In the lab, Mo (Im-3m) shows a volume of 15.57 Å³/atom (diffraction). With DFT-LDA, we obtain for body-centered cubic Mo a cell volume per atom of 15.1 A^3/atom. Calculations on CaCl5Cs2Rb (#140) with r²SCAN+rVV10 yield a cell volume per atom of 34.7 A^3/atom. Measurements on O2Si (P42/mnm) find a volume of 7.75 Å³/atom (diffraction). Calculations on rutile-type O2Si with PET-MAD-S 1.6 (machine-learned potential) yield a cell volume per atom of 7.8 A^3/atom. As measured, F2Zn (P42/mnm) at ambient pressure has a volume of 11.55 Å³/atom (diffraction). With DFT (PBE), we obtain for rutile F2Zn (external pressure of 4 GPa) a cell volume per atom of 11.7 A^3/atom.